{"compound": "Cr₃As (chromium arsenide)", "space_group": "Pm3̄n", "method": "r2SCAN meta-GGA", "unit-cell parameter a [Å]": 4.539}
{"compound": "intermetallic La₃Rh₂CuIn₃", "space_group": "P6̄2m", "method": "r2SCAN meta-GGA", "volume-normalised absorption cross-section of a small spherical particle in water over 400–700 nm [μm²/μm³]": 16, "volume-normalised absorption cross-section of a small spherical particle in water over 700–1350 nm [μm²/μm³]": 5.3}
{"compound": "TaIrSi (tantalum iridium silicide)", "space_group": "Pnma", "system": "neutral iridium-on-silicon antisite defect (Ir_Si), 24-atom cell", "method": "r²SCAN+SOC", "density of electronic states g(E) within roughly 0.4 eV on either side of the Fermi level [states/eV per atom]": 0.366}
{"compound": "intermetallic TaW₃", "space_group": "Immm", "method": "HISS", "lowest q = 0 optical phonon frequency ν_opt (minus sign if imaginary) [cm^-1]": 158.0}
{"compound": "SrRhAgAs (strontium rhodium silver arsenide)", "space_group": "P4/nmm", "method": "r2SCAN meta-GGA", "position of the reflectivity dip [nm]": 390, "reflectance at the local minimum of the reflection spectrum [%]": 34}
{"compound": "intermetallic NiAg₇Al₈", "space_group": "Pm3̄m", "method": "DFT-LDA", "density of electronic states g(E) within roughly 0.4 eV on either side of the Fermi level [states/eV per atom]": 0.381}
{"compound": "SrCu11", "space_group": "I41/amd", "method": "r2SCAN meta-GGA", "Sr 4d PDOS at EF (states/eV/Sr atom)": 0.42, "Cu 3d PDOS at EF (states/eV/Cu atom)": 0.092}
{"compound": "Rb₃TaCO₈", "space_group": "Cm", "method": "PET-MAD-S 1.6 (machine-learned potential)", "modulus of rigidity (Hill average) [GPa]": 11.89, "E_Hill [GPa]": 31.26, "ν (Hill average)": 0.314, "longitudinal wave velocity of the polycrystalline aggregate [km/s]": 3.215, "transverse sound velocity vt of the polycrystalline aggregate [km/s]": 1.673, "Debye temperature (elastic) [K]": 215.3}
{"compound": "weberite-type La₃NbO₇", "space_group": "Pnma", "method": "r2SCAN meta-GGA", "rigidity modulus [GPa]": 60.7, "E-modulus [GPa]": 154, "ν": 0.27, "density [g cm⁻³]": 6.20, "bulk modulus (K) [GPa]": 101, "universal elastic anisotropy (AU)": 0.63, "experiment": "Poisson's ratio 0.267 (polycrystal, 97.3% dense, ultrasonic pulse-echo)"}
{"compound": "V2O5", "space_group": "Cc", "system": "Er on V's site, site 4a at 0 0.13 0, in the growth that favours it most", "method": "r²SCAN with HSE06 band edges", "formation energy at the VBM for charge state +1 [eV]": 2.88, "formation energy at the VBM for charge state 0 [eV]": 4.75, "formation energy at the VBM for charge state -2 [eV]": 7.39}
{"compound": "intermetallic NbNi", "space_group": "P4/mmm", "method": "DFT-LDA", "Debye temperature (elastic) [K]": 336.5}
{"compound": "Li₂Ag₃PuO₆ (lithium silver plutonium oxide)", "space_group": "C2/m", "system": "at 300 K", "method": "r2SCAN meta-GGA", "median group velocity of heat-carrying phonons along the direction of highest thermal conductivity [km/s]": 3.9, "median τ of heat-carrying phonons along the κ_max direction [ps]": 17}
{"compound": "RbAuH₂F₈", "space_group": "C2/m", "method": "r²SCAN+rVV10", "calculated smallest direct gap [eV]": 2.70, "bandgap calculated with spin–orbit coupling (SOC) [eV]": 2.70}
{"compound": "MgY2S3", "space_group": "I4/mmm", "method": "r2SCAN meta-GGA", "atomic volume [Å³/atom]": 20}
{"compound": "Cu₂CdSiSe₄", "space_group": "Pmn2₁", "method": "HSE06 with spin–orbit coupling", "ni at 900 K [cm⁻³]": 1.8e+15}
{"compound": "amorphous Si86Ge14 oxide", "method": "r²SCAN with HSE06's shift", "remark": "a learned potential made the glass", "calculated band gap energy by the Tauc method [eV]": 6.314, "refractive index (633 nm)": 1.490}
{"compound": "BiAgSe₂ (bismuth silver selenide)", "space_group": "P4̄2₁m", "method": "HSE06 hybrid DFT", "calculated Eg (direct) [eV]": 1.039}
{"compound": "rhombohedral gadolinium chromium borate", "method": "r²SCAN+U", "rigidity modulus [GPa]": 73.9, "E-modulus [GPa]": 196, "ν": 0.33, "density [g cm⁻³]": 4.66, "bulk modulus (K) [GPa]": 183, "universal elastic anisotropy (AU)": 1.9}
{"compound": "SrLaCuTe₂S", "space_group": "Cmcm", "method": "r²SCAN+rVV10", "vibrational Helmholtz energy A_vib at 50 K [meV per atom]": 21, "vibrational Helmholtz energy A_vib at 100 K [meV per atom]": 14, "vibrational Helmholtz energy A_vib at 200 K [meV per atom]": -13, "vibrational Helmholtz energy A_vib at 298 K [meV per atom]": -52, "vibrational Helmholtz energy A_vib at 600 K [meV per atom]": -215, "vibrational Helmholtz energy A_vib at 1000 K [meV per atom]": -490}
{"compound": "La₆NiTe₅ (lanthanum nickel telluride)", "space_group": "C2/m", "method": "r²SCAN+rVV10", "ΔE_hull [meV per atom]": 17, "crystal binding energy relative to isolated atoms [eV atom⁻¹]": 5.13, "density [g cm⁻³]": 6.47, "heat of formation with spin-orbit effects included [eV atom⁻¹]": -1.556}
{"compound": "intermetallic MgWRh₆", "space_group": "P4/mmm", "method": "r2SCAN meta-GGA", "ρλ along the worst axis [×10⁻¹⁶ Ω m²]": 8.85}
{"compound": "SrNi₂Si (strontium nickel silicide)", "space_group": "Pmmn", "method": "PET-OMat-S (machine-learned potential)", "K0 [GPa]": 67}
{"compound": "Li₃LuBr₆ (lithium lutetium bromide)", "space_group": "C2/c", "method": "HSE06 hybrid DFT", "calculated smallest direct gap [eV]": 5.76, "bandgap calculated with spin–orbit coupling (SOC) [eV]": 5.47, "calculated minimum direct band gap with spin-orbit coupling [eV]": 5.71}
{"compound": "4H-silicon carbide", "system": "silicon-on-carbon antisite defect adjacent to a germanium dopant on a silicon site (Si_C–Ge_Si)", "method": "r2SCAN meta-GGA", "remark": "Ge_Si–Si_C(+1) can rearrange into a lower defect; Ge_Si–Si_C(0) can rearrange into a lower defect", "(0/+1) donor level above the valence band [eV]": 0.05}